Calculated properties

## MgTi2O4 (R3m), (10-11) surface
DFT-r2SCAN results
surface energy: 1.51 J/m²

## CdZnO2 (P2, #3)
DFT-r2SCAN results
lattice constant a: 4.907 Å
lattice constant b: 4.851 Å
lattice constant c: 7.454 Å

## Ti6SnBi2 (P-62m, #189)
DFT-r2SCAN results
electrons per atom (filled shells, Ti 3d): 3.0
band centre from the Fermi level (filled shells, Ti 3d): -1.53 eV
electrons per atom (filled shells, Sn 5s): 1.3
band centre from the Fermi level (filled shells, Sn 5s): -8.64 eV
electrons per atom (filled shells, Sn 5p): 3.2
band centre from the Fermi level (filled shells, Sn 5p): -3.21 eV

## CuZnF5 (P2_1/c, #14)
r2SCAN and HSE06 results
static dielectric constant: 9.0

## Mo2Cu3Ni3 (P-6m2)
DFT-r2SCAN results
volume: 12.1 Å³ per atom

## pseudowollastonite-type strontium metagermanate (C2/c, #15)
derived from HSE06, and from the Bethe-Salpeter equation (on r2SCAN's bands, from G0W0's gap), with any spin-orbit correction results
photon energy of the first bright exciton, with its try's spin-orbit shift: 5.88 eV

## V2CuGa (P4/mmm, #123)
DFT-r2SCAN results
magnetic moment: 0.00 μB per atom

## Sc4InS2 (P2_1/m, #11), I at the S position (I_S), sublattice concentration 1/8
DFT-HSE06 results
density of states within about 0.4 eV of the Fermi level: 0.492 states/eV per atom

## FePdPt (C2/c, #15)
DFT-r2SCAN results
field gradient Vzz (Fe): -1.00 ×10²¹ V/m²
field gradient's asymmetry (Fe): 0.99
field gradient Vzz (Pd): 2.34 ×10²¹ V/m²
field gradient's asymmetry (Pd): 0.29
quadrupole coupling size (Pd): 37.4 MHz
highest NQR line (Pd): 11.0 MHz

## CsRb2Ag3As2 (R-3m, #166), -4.5% (0001) biaxial strain
LAK results
electron effective mass: 0.29 electron masses

## CsKCdCl4 (P2_1/m, #11)
r2SCAN+rVV10 results
formation energy: -1.92 eV per atom

## MnP-structured NiSi(011) covered by Fe(110)
r2SCAN+rVV10 results
spacing: 0.86 Å

## Mg2AgSn (P4/mmm), (001) surface, ending in half a plane of Sn over Mg
DFT-r2SCAN results
tensile surface stress averaged over directions: 0.4 N/m

## chalcopyrite cadmium germanium diphosphide, +1% (001) biaxial strain
PBE0 results
lowest optical phonon at the zone centre (negative if imaginary): 67.94 cm⁻¹

## FrPbCl3 (P4/mbm, #127)
r2SCAN+rVV10 results
hole mass (in the ab plane): 0.28 m_e
hole mass (along c): 0.25 m_e

## Sr2YGaS5 (Cmc2_1, #36), calculated at 300 K
DFT-r2SCAN results
cubic forces at classical thermal displacements percent of harmonic: 20
four phonon percent of heat carrying phonons scattering: 8
tunnelling percent of conductivity: 7

## otavite (cadmium(II) carbonate)
optB88-vdW, Reuss's bound, as under hydrostatic pressure results
bulk modulus: 93 GPa
expt.: bulk modulus = 98 GPa (powder, 295 K, X-ray P-V data to 7.3 GPa)

## NdBi2O4I (P4/mmm, #123), Sn at the Bi position (Sn_Bi)
r2SCAN with HSE06 band edges results
remark: 4f levels left out
transition level above valence band (+1/0): 0.98 eV
transition level below conduction band (+1/0): 1.06 eV
transition level above valence band (0/-1): 1.28 eV
transition level below conduction band (0/-1): 0.77 eV

## zinc-blende cadmium(II) selenide, +3% axial strain in the [110] direction
bond-order (force field) results
lowest optical phonon at the zone centre (negative if imaginary): 222.5 cm⁻¹

## C10H6N2S2 (C2/c, #15)
r2SCAN+rVV10 results
mean Bader basin volume (C): 9.7 Å³
mean Bader basin volume (H): 6.1 Å³
mean Bader basin volume (N): 16.3 Å³
mean Bader basin volume (S): 24.9 Å³

## C8H16CuIN4S2 (C2/c, #15)
r2SCAN+rVV10 results
volume: 10.6 Å³ per atom

## Sc2CuAl (Amm2, #38)
DFT-r2SCAN results
nearest neighbours (Cu–Al): 2.57 Å
nearest neighbours (Sc–Cu): 2.86 Å
nearest neighbours (Sc–Al): 2.88 Å

## MoPt12 (Im-3, #204)
PET-OMat-S (machine-learned potential) results
formation energy: -0.06 eV per atom

## Zn2Cd3S3Te2 (R3m, #160)
DFT-PBEsol results
volume: 25.9 Å³ per atom

## chalcopyrite ZnSiAs2 (I-42d)
DFT-r2SCAN results
band gap's slope at 300 K: -0.34 meV/K
band gap's zero point shift: -51 meV
band gap's shift at 300 K: -123 meV
band gap's change from 0 to 300 K: -72 meV
mean electronic permittivity: 11.00
expt.: electronic permittivity = 10.475 (along c)

## MgV2O4 (Cm, #8)
r2SCAN+U results
formation energy: -2.66 eV per atom

## MnAsF2 (Pm)
r2SCAN+U+rVV10 results
volume: 18.4 Å³ per atom

## MoSiN4 (P-6m2, #187)
DFT-r2SCAN results
volume: 8.7 Å³ per atom

## EuMg5As4 (P-3m1)
DFT-r2SCAN results
nearest neighbours (Mg–As): 2.63 Å
nearest neighbours (Eu–As): 3.13 Å

## YZrCo6 (R3m, #160)
DFT-r2SCAN results
magnetic moment: 0.96 μB per atom

## Ba2SeH2 (P-3m1, #164)
DFT-PBEsol results
lowest optical phonon at the zone centre (negative if imaginary): 71.90 cm⁻¹
mean electronic relative permittivity: 4.618
long-wavelength refractive index (mean over directions): 2.149
birefringence (extraordinary less ordinary index): -0.005

## ScPdSi (Pnma, #62)
DFT-r2SCAN results
formation energy: -1.01 eV per atom